Calculated properties

[r2SCAN+rVV10] Th5RuSb3 (P63/mcm, no. 193), (11-20) surface plane: work function = 3.66 eV
[r2SCAN+rVV10] Y6AgTe5 (C2/m): elastic modulus c46 = 19.4 GPa
[r2SCAN+SOC] In7Sn5 (Pmm2, no. 25): calculated band gap = 0.00 eV
[BLYP] C14 YOs2: heat of formation = -0.44 eV per atom [experiment: formation enthalpy -74.4 kJ/mol, or -0.257 eV/atom (powder, direct synthesis calorimetry at 1473 K)]
[r2SCAN+rVV10] cubic MgAl2O4 (111) on top of cubic ZnGa2O4 (111), coincidence cell 3: interface separation energy = 5.03 J/m2, closest atomic contact across the interface = 1.93 Å, interfacial dipole = -1.01 eV
[HSE06] In2Ga2Sb3As (P3m1, no. 156): lowest Γ-point phonon frequency excluding acoustic modes (imaginary reported as negative) = 32.56 cm-1
[HSE06] C15 TaV2: calculated band gap = 0.00 eV [experiment: band gap 0 eV (C-15, a metal, no gap)]
[r2SCAN+rVV10] Cs2NaRhBr6 (P-3m1): formation energy relative to the convex hull = 5 meV/atom, atomization energy per atom = 3.18 eV per atom, crystallographic density D_x = 4.51 g/cc
[r2SCAN] Ca6Mg21Si2 (R3m, no. 160): net magnetization = 0.00 μ_B/atom
[r2SCAN+rVV10] C6H18B3Cl6N3Si3 (R3c): mean Bader charge on nitrogen atoms = -1.91 e, mean Bader charge on hydrogen atoms = 0.11 e, mean Bader charge on silicon atoms = 2.93 e, mean Bader charge on boron atoms = 2.21 e, mean Bader charge on carbon atoms = -1.16 e, mean Bader charge on chlorine atoms = -0.79 e
[r2SCAN+rVV10] C11H5N3O4 (P-1, no. 2): V/N = 10.7 Å³/atom [experiment: volume 11.46 Å³/atom (295 K, diffraction)]
[r2SCAN with HSE06 band edges] BaGeSi3O9 (P-6c2, no. 188), Ge_Si, in the growth that favours it most: defect formation energy ΔH_D,q (q = 0, E_F = E_V) = 0.45 eV, defect formation energy ΔH_D,q (q = -1, E_F = E_V) = 6.09 eV, defect formation energy ΔH_D,q (q = -2, E_F = E_V) = 11.08 eV
[r2SCAN] Ca2RuGa3 (P63/mmc): maximum ρλ over the transport axes = 22.3 ×10⁻¹⁶ Ω m²
[r2SCAN+rVV10] Co2B2O3Se3 (P1, no. 1): crystallographic density D_x = 4.76 g/cc, ΔE vs. competing phases = 77 meV/atom, atomization energy per atom = 5.31 eV per atom, density of states at the Fermi level = 0.18 per eV per atom
[r2SCAN] ZrNb2Al (P4/mmm, no. 123): optical absorption per unit volume of a small spherical particle in water between 400 and 700 nm = 11 μm²/μm³, optical absorption per unit volume of a small spherical particle in water between 700 and 1350 nm = 4.1 μm²/μm³
[r2SCAN+rVV10 with HSE06 band edges] AsSe2 (C2), interstitial H, in the growth that favours it most: defect formation energy ΔH_D,q (q = +1, E_F = E_V) = 0.62 eV, defect formation energy ΔH_D,q (q = 0, E_F = E_V) = 1.67 eV, defect formation energy ΔH_D,q (q = -1, E_F = E_V) = 2.15 eV
[r2SCAN] K4OBr2 (I4/mmm): crystallographic density D_x = 2.53 g/cc, ΔE vs. competing phases = -1 meV/atom, atomization energy per atom = 2.92 eV per atom
[r2SCAN] Ba8Pd2Pt (C2/m, no. 12): maximum ρλ over the transport axes = 67.2 ×10⁻¹⁶ Ω m²
[r2SCAN] Tb2FeC4 (Ibam): B_0 = 152 GPa
[HSE06] VP2O4Cl7 (P-1, no. 2): calculated band gap = 3.16 eV
[r2SCAN] Gd2Zr2O5Se2 (I4/mmm, no. 139): heat of formation = -3.26 eV per atom
[r2SCAN] CoV3S6 (P6322): Fermi-level density of states = 0.44 per eV per atom
[r2SCAN+rVV10 with HSE06 band edges] CdZnSe2 (P3m1, no. 156), Se_Cd, in the growth that favours it most (remark: further charges may be stable): defect formation energy at mid-gap = 1.47 eV
[HSE06] BaAl4O7 (Pmn21, no. 31), (100) surface plane, terminated by a half-occupied layer of BaO over Al, from the bulk band edges: surface electron affinity (EA) = 0.77 eV